First-principles data

r²SCAN run on Sr₂NO₆H₃ in P-62m finished: volume = 11.2 Å³ per atom [measured: volume 11.20 Å³/atom (293 K, diffraction)]
r2SCAN+rVV10 with HSE06 band edges run on GaSc₃Te₆ in Cmc2₁, Sc self-interstitial, in the growth environment that most promotes this defect (remark: further charges may be stable) finished: formation energy with Fermi level at valence band top (charge +3) = 1.12 eV, formation energy with Fermi level at valence band top (charge +2) = 1.23 eV, formation energy with Fermi level at valence band top (charge +1) = 1.90 eV
HSE run on Al₃Nb₄ in P6/mmm finished: calculated band gap = 0.00 eV
r²SCAN run on V4InZnC2 in P-6m2 finished: resistivity from phonons at 300 K (in the basal plane) = 35.16 μΩ cm, resistivity from phonons at 300 K (along c) = 49.88 μΩ cm, electron-phonon coupling constant λ = 0.276, electrons' mean free path at 300 K = 5.888 nm
r2SCAN+rVV10 run on SnSc₂Tl₂S₆ in C2/m finished: field gradient Vzz (Tl) = -10.1 ×10²¹ V/m², field gradient's asymmetry (Tl) = 0.04, field gradient Vzz (Sc) = 0.36 ×10²¹ V/m², field gradient's asymmetry (Sc) = 0.64, quadrupole coupling size (Sc) = 1.93 MHz, highest NQR line (Sc) = 0.395 MHz
r2SCAN + SOC run on SrIn2P2 in R-3m (remark: The undoped crystal's own electrons and holes change the coefficient by 10 μV/K or more up to 10¹⁸ per cm³ at 900 K, and the second set's often at heavier doping and lower temperature too. Those values hang on the gap, and on giving electrons and holes the same relaxation time. r2SCAN usually makes a gap too narrow. HSE06 gives these bands a gap of 0.95 eV) finished: undoped Seebeck coefficient with scattering by density of states (600 K) = -453 μV/K, undoped Seebeck coefficient with scattering by density of states (900 K) = -187 μV/K
r2SCAN+rVV10 run on La3Bi7 in Cmmm finished: width of hyperbolic range = 0.00 eV, mean interband ε2 from 800 to 2500 nm = 47
PET-MAD-S 1.6 (machine-learned potential) run on ZrTi₄C₂Se in P-6m2 (remark: without LO-TO splitting) finished: top optical phonon = 578 cm⁻¹
r2SCAN+rVV10 run on Li(NH3)I in Cmc21 finished: energy above hull = 0.0 meV/atom, cohesive energy = 3.24 eV/atom, density = 2.65 g/cm³, formation energy with spin-orbit coupling = -0.752 eV/atom
r2SCAN+rVV10 run on ZrSr₂Se₄ in Pbam finished: mean Bader charge (Sr) = 1.50 e, mean Bader charge (Zr) = 2.11 e, mean Bader charge (Se) = -1.28 e
r²SCAN run on Ba3ZnTiWO9 in P63mc finished: volume = 13.8 Å³ per atom
r2SCAN + SOC run on CuLaOTe in P4/nmm finished: undoped Seebeck coefficient (a, 600 K) = -188 μV/K, undoped Seebeck coefficient (a, 900 K) = -96 μV/K, undoped Seebeck coefficient (c, 900 K) = -472 μV/K
r2SCAN+rVV10 run on PtC4N2H16Cl6 in Immm finished: electrons per atom (filled shells, C 2p) = 3.2, band centre from the valence band top (filled shells, C 2p) = -4.35 eV, electrons per atom (filled shells, Cl 3p) = 5.4, band centre from the valence band top (filled shells, Cl 3p) = -1.45 eV
r²SCAN run on β-GaO(OH) in Pmn21 finished: largest longitudinal e = 2.01 C/m², largest longitudinal d = 7.9 pC/N, largest shear d = 9.8 pC/N, size of hydrostatic d = 8.5 pC/N, largest longitudinal g = 60.8 mV m/N, largest thickness coupling k2 = 11.4 %
HSE run on γ-AlTi in P4/mmm finished: density of states within about 0.4 eV of the Fermi level = 0.594 states/eV per atom
HSE run on ordered CdS₀.₂₅Se₀.₇₅ in R3m, +1% equibiaxial strain in (0001) finished: lowest optical phonon at the zone centre (negative if imaginary) = 30.37 cm⁻¹
r²SCAN run on Y₂CSe in R-3m finished: shear modulus = 73.2 GPa, Young's modulus = 178 GPa, Poisson ratio = 0.21, density = 5.52 g/cm³, hydrostatic bulk modulus = 103 GPa, universal anisotropy index = 0.12
r²SCAN run on Pt₇MgGe₂(101) surface in I4/mmm, outermost layer half a layer of Pt, subsurface Mg and, on the other side, outermost layer half a layer of Pt, subsurface Pt and Ge finished: mean surface energy = 1.72 J/m², mean tensile surface stress averaged over directions = 1.2 N/m
r²SCAN run on Y₈As₄PSe₃ in R-3m finished: unscreened plasma energy of free electrons = 4.44 eV, lowest plasmon = 1.46 eV, width of clear window above plasmon = 0.35 eV, sunlight absorbed by an opaque piece = 58 %, daylight through a 10 nm film = 63 %, width of hyperbolic range = 0.00 eV
HSE run on Ca₄AsNSe(100) surface in I4mm, outermost layer Ca₄AsNSe, subsurface Ca₄AsNSe, from the bulk band edges finished: surface electron affinity = 1.93 eV
MS0 run on PbAg₂Cl₄ in C2/m finished: calculated smallest direct gap = 3.148 eV
r2SCAN shifted to the HSE06 gap run on ZrOSe in P4/nmm finished: calculated onset above band gap = 0.50 eV, onset of direct absorption at 10 per μm = 2.45 eV, direct absorption at 589 nm = 4.2 per μm, efficiency of an ideal solar cell 0.5 μm thick by direct absorption = 20.3 %
GGA-PBEsol run on beta-GaCo, -1.5% equibiaxial strain in (111) finished: volume = 11.2 Å³ per atom [measured: unstrained GaCo (Pm-3m): volume 11.98 Å³/atom (diffraction)]
r2SCAN+U run on CrK₂CsO₄ in I-42m finished: Curie Weiss temperature = -0.48 K
r2SCAN with hybrid band edges run on amorphous Pr₀.₇Be₀.₃O₁.₃₅ on top of InGaAs₂ (remark: a learned potential made the glass; this method failed its lab check; 4f levels left out) finished: electron barrier = 2.903 eV, hole barrier = 2.051 eV
r2SCAN+rVV10 run on Gd3SiSe2 in Immm finished: net moment = 0.00 μB per atom
HSE06 + SOC run on AlP/Al0.625Ga0.375P on AlP(001) finished: electron barrier from the first layer into the second = 0.206 eV, hole barrier from the first layer into the second = -0.232 eV, calculated first layer's gap = 2.250 eV, calculated second layer's gap = 2.224 eV
the study of a defect in HSE06 (with r2SCAN's lattice and size correction) run on ordered In₀.₂₅Al₀.₇₅N in Cm, Fe at the In position finished: defect's donor level by HSE06, below the conduction-band bottom = 3.18 eV, defect's acceptor level by HSE06, above the valence-band top = 2.90 eV, defect's deepest level by HSE06, from the nearer band edge = 0.64 eV
r²SCAN run on PtZn₂O₄ in P4₃22 finished: electron mass (in the ab plane) = 0.70 m_e, electron mass (along c) = 11 m_e
r²SCAN run on ZnCoCa₂N in P4/mmm finished: mean Bader basin volume (Ca) = 13.7 Å³, mean Bader basin volume (Co) = 19.1 Å³, mean Bader basin volume (Zn) = 29.4 Å³, mean Bader basin volume (N) = 13.8 Å³
r2SCAN+U run on Ba₂NiB₂O₆ in C2/m, calculated at 600 K finished: lattice thermal conductivity = 1.5 W/(m K), isotopically pure lattice thermal conductivity = 1.5 W/(m K), lattice thermal conductivity in 100 nm grains = 1.4 W/(m K), lattice thermal diffusivity = 0.51 mm²/s, isochoric heat capacity = 2.93 MJ/(m³ K), heat capacity weighted anharmonic linewidth percent of frequency = 6.0
r²SCAN run on Ac2PH2Br in P-3m1 finished: calculated band gap = 1.96 eV